{"compound": "chalcopyrite GaCuSe₂", "space_group": "I4̄2d, no. 122", "observed": "volume 21.76 Å³/atom (293 K, diffraction)", "method": "HSE06", "atomic volume [Å³/atom]": 22.2}
{"compound": "C₁₂H₈Ag₂N₈O₆", "space_group": "C2/c, no. 15", "method": "r²SCAN+rVV10", "atomic volume [Å³/atom]": 10.2}
{"compound": "BeSnP2", "space_group": "I-42d", "method": "r2SCAN", "atomic volume [Å³/atom]": 19.9}
{"compound": "Ir₂USi₂", "space_group": "I4/mmm, no. 139", "observed": "Ir2USi2 (P4/nmm): volume 16.25 Å³/atom (diffraction)", "method": "r2SCAN", "atomic volume [Å³/atom]": 16.5}